First-principles data

| formula | symmetry | system | theory | remark | result | lab value |
|---|---|---|---|---|---|---|
| CdGaPS | R3m, No. 160 | vacant P site (VP), in the growth regime where the defect forms most readily | r2SCAN with HSE06 band edges | further charges may be stable | formation energy (charge -3, Fermi level at VBM) 8.51 eV | - |
| zinc tin antimonide | I-42d, No. 122 | - | r2SCAN+rVV10 | - | average linear CTE at 1000 K 7.3 10⁻⁶/K; average linear CTE at 1300 K 7.3 10⁻⁶/K | - |
| Na2Mn2(C2O4)3·2H2O | P2_1/c, No. 14 | - | r2SCAN+U+rVV10 | - | elastic stiffness C44 5.4 GPa; elastic stiffness C55 9.6 GPa; elastic stiffness C66 14.6 GPa; elastic stiffness C15 6.5 GPa; elastic stiffness C25 6.6 GPa; elastic stiffness C35 4.6 GPa | - |
| Fe4(PO4)3 | Cc, No. 9 | - | r2SCAN+U | - | total magnetic moment per atom 0.00 μB/atom | - |
| Rb3PaSn2S6 | C2/m | - | r2SCAN+rVV10 | - | elastic stiffness C11 78.5 GPa; elastic stiffness C12 31.5 GPa; elastic stiffness C13 25.5 GPa; elastic stiffness C22 76.4 GPa; elastic stiffness C23 25.3 GPa; elastic stiffness C33 61.6 GPa | - |
| Ti4W | R-3m, No. 166 | - | PET-OMat-S (machine-learned potential) | - | lowest ω_opt(Γ) (< 0 if imaginary) 34.92 cm^-1 | - |
| MnNi3 | I4/mmm, No. 139 | (100)-oriented surface, film thickness 5.2 Å | PET-OMat-S (machine-learned potential) | not the ground state | surface energy σ 2.29 J/m^2 | - |
| ordered Hf0.5Zr0.5Cu | P4/mmm, No. 123 | - | r2SCAN | - | bulk modulus B 129 GPa | - |
| LiBaSb | P6_3/mmc, No. 194 | - | HSE06 | - | ion-clamped dielectric constant 8.44; index of refraction (n) 2.90; birefringence 0.156; below-bandgap Fresnel reflectance 0.238; electronic contribution to the polarizability 16.1 Å³ per formula unit | - |
| BaNi2Ga | R-3m, No. 166 | - | r2SCAN | - | energy below which phonons contribute half of the electrical resistivity at 77 K 11 meV | - |
| CoCrO4·H2O | C2/c | - | HSE06 | - | calculated lowest direct bandgap 2.97 eV | - |
| GePO3F | P2_1/c, No. 14 | - | r2SCAN+rVV10 | - | formation energy relative to the convex hull 0.0 meV per atom; cohesive energy 5.01 eV per atom; theoretical density 3.35 g/cc | - |
| K6H3ClF2 | C2/m | - | r2SCAN | - | volume 22.9 Å3/atom | - |
| NaGdAs2O7 | C2, No. 5 | - | r2SCAN | - | Gd 5d orbital occupancy per atom 1.1; mean energy of the filled gadolinium 5d states measured from the valence band edge -2.62 eV; Gd 4f orbital occupancy per atom 7.1; mean energy of the filled gadolinium 4f states measured from the valence band edge -1.69 eV; As 4s orbital occupancy per atom 0.5; mean energy of the filled arsenic 4s states measured from the valence band edge -8.13 eV | - |
| Zn2SnO4(001) [spinel (100)] on an AlInP2(100) [zincblende (110)] substrate | - | - | r2SCAN+rVV10 | - | work of interfacial separation 1.74 J/m^2; minimum atom–atom distance between film and substrate 1.76 Å; interface dipole -1.16 eV | - |
| CsBiZn2Cl8 | R-3 | - | r2SCAN shifted to the HSE06 gap with spin–orbit coupling | - | refractive index in the long-wavelength limit 1.90; ion-clamped dielectric constant 3.62; refractive index at 589 nm 1.97; long-wavelength refractive-index anisotropy 0.013; birefringence value (Δn) at λ = 589 nm 0.016; Abbe's number 17 | - |
| rutile germanium(IV) oxide | P4_2/mnm, No. 136 | S dopant on an O site (SO), in the growth regime where the defect forms most readily | r2SCAN with HSE06 band edges | - | E_form (EF at midgap) 3.87 eV | - |
| strontium hydride chloride | P4/nmm, No. 129 | - | r2SCAN | - | highest LO frequency of the IR-active modes 1075 cm^-1 | - |
| (SCl3)(ICl4) | P2_1/c, No. 14 | - | r2SCAN+rVV10 | - | formation energy relative to the convex hull 0.0 meV per atom; cohesive energy 1.89 eV per atom; theoretical density 2.74 g/cc; heat of formation with spin-orbit effects included -0.371 eV per atom | - |
| disodium hexafluoroiridate | P-31m, No. 162 | under 5 GPa | PBEsol | - | volume 12.3 Å3/atom | - |
| Rh3B | Cmcm, No. 63 | - | r2SCAN | - | magnetic transition temperature (MFA) 278 K; paramagnetic Curie temperature θp 278 K | - |
| Ba2AgCuS2F2 | P-4m2, No. 115 | - | r2SCAN | signs depend on the cell's orientation | d31 (SHG) 0.52 pm/V | - |
| ordered In0.125Ga0.875Sb | F-43m, No. 216 | XPS In 3d signal, reference: indium, in space group 139 | r2SCAN | - | binding energy below the valence band edge 444.09 eV; core-level shift 0.19 eV; initial-state term of the binding energy shift ΔEB -0.18 eV; relaxation contribution to the binding energy shift 0.37 eV | - |
| tetrataenite (NiFe) | - | +1.5% uniaxial strain parallel to [110] | CHGNet 0.3.0 (machine-learned potential) | - | volume 11.2 Å3/atom | unstrained NiFe (P4/mmm): volume = 11.49 Å³/atom (diffraction) |
| Ac2Te2S | Cmc2_1, No. 36 | - | r2SCAN+rVV10 shifted to the HSE06 gap | - | calculated absorption threshold measured from the band-gap energy 0.41 eV; energy at which direct absorption first reaches 10 per micrometre 3.07 eV; absorption coefficient at 589 nm from direct transitions 0.13 per μm; theoretical maximum power conversion efficiency of a 0.5 μm thick solar cell from direct absorption 12.8 % | - |
| InP(110) with a Sc2Te3(001) overlayer | - | - | r2SCAN+rVV10 with HSE06 band edges | - | VBO (Sc2Te3 relative to InP) 0.84 eV; CBO (Sc2Te3 relative to InP) -0.21 eV | - |
| BePtF6 | R-3, No. 148 | - | r2SCAN | - | formation energy relative to the convex hull 52 meV per atom; cohesive energy 4.01 eV per atom; theoretical density 6.48 g/cc; heat of formation with spin-orbit effects included -2.182 eV per atom | - |
| CaPb2Br6 | R-3m, No. 166 | - | r2SCAN+rVV10 | - | theoretical density 5.05 g/cc; decomposition energy ΔEd (compound minus competing phases) 31 meV per atom; cohesive energy 3.36 eV per atom | - |
| La2Ti3O9 | C2/m, No. 12 | p-type carriers | r2SCAN with spin–orbit coupling | - | largest ratio of power factor to scattering time at room temperature 23 ×10¹⁰ W/(m K² s); largest ratio of power factor to scattering time at 600 K 38 ×10¹⁰ W/(m K² s); largest ratio of power factor to scattering time at 900 K 45 ×10¹⁰ W/(m K² s) | - |
| Ca2GeO4(101) on an Ag2GeS3(100) substrate | - | - | r2SCAN+rVV10 | - | work of interfacial separation 0.78 J/m^2; minimum atom–atom distance between film and substrate 2.24 Å; interface dipole -1.90 eV | - |
| MnPt5 | P4/mmm | - | PBEsol | not the ground state | E_f -0.11 eV per atom | - |
| Bi2AsS2 | C2/m, No. 12 | - | r2SCAN and r2SCAN+rVV10 | - | static k value 41.3 | - |